Calculated properties

crystal	space group	system	expt.	functional	remark	result
La2ZrO5	Pnma	-	-	DFT-r2SCAN	-	shear modulus 62 GPa; Young's modulus 163 GPa
cotunnite-type CaH₂	Pnma	strontium-on-calcium substitution (SrCa)	-	DFT-HSE06	-	transition level above valence band (+2/0) 0.98 eV; transition level below conduction band (+2/0) 3.07 eV
YbCd6	I23	-	volume 22.76 Å³/atom (diffraction)	DFT-PBEsol	-	volume 21.8 Å³ per atom
triclinic K₄PtP₂S₈	P1̄	-	-	r2SCAN+rVV10	-	electron mass (at 16° from the normal to the bc plane) 0.87 m_e; electron mass (at 20° from c) 3.0 m_e; electron mass (at 13° from the normal to the ac plane) 6.8 m_e
F-43m BAs(100) on P43212 Y2Ge2O7(001)	-	-	-	r2SCAN+rVV10	-	shortest distance across 1.30 Å
Na2Ba2UO2S4	P-1	Mg on Na's site	-	r2SCAN with HSE06 band edges	further charges may be stable	transition level above valence band (+1/0) 1.71 eV; transition level below conduction band (+1/0) 0.85 eV
eta carbide (Fe₂C)	-	-	-	DFT-r2SCAN	-	mean Bader basin volume (Fe) 9.8 Å³; mean Bader basin volume (C) 8.7 Å³
tetragonal Sr₂Pt₃AuAl₄	P4̄m2	-	-	DFT-r2SCAN	-	interband ε2 (0.5 eV) 102; interband ε2 (0.75 eV) 59; interband ε2 (1 eV) 41; interband ε2 (1.25 eV) 28; interband ε2 (1.5 eV) 22; interband ε2 (2 eV) 12
Y3NbAl8	R3m	-	-	DFT-r2SCAN	-	reflectance (450 nm) 56 %; reflectance (550 nm) 58 %; reflectance (633 nm) 59 %; reflectance (650 nm) 59 %
melt-quenched amorphous (In₂O₃)₀.₄₉₃(ZnO)₀.₅₀₇	-	-	-	r2SCAN+rVV10	a learned potential made the glass; this method failed its lab check; its conductivities tend to be low	Allen-Feldman thermal conductivity (600 K) 0.853 W/(m K)
Mo7Ir	Pm-3	-	-	DFT-PBEsol	-	lowest optical phonon at the zone centre (negative if imaginary) 115.2 cm⁻¹; electron-phonon coupling constant λ 0.747; electrons' mean free path at 300 K 3.382 nm
NaSr2AcTe2Se2	P2/m	-	-	DFT (LDA)	-	volume 31.7 Å³ per atom
SrLa2Cu2O6	I4/mmm	-	-	r2SCAN and HSE06	-	static permittivity 39.3
cubic LiNbCoAl	F4̄3m	-	-	DFT-PBEsol	-	extinction coefficient at 193 nm 2.522; birefringence (extraordinary less ordinary index) 0.000
Rh3Zn8	C2/m	-	-	DFT-r2SCAN	-	elastic constant (C46) -15.7 GPa
rhombohedral Ta₃CSe₃	R3̄	two-dimensional crystal, layer count 1	-	DFT (LDA)	-	work function 5.08 eV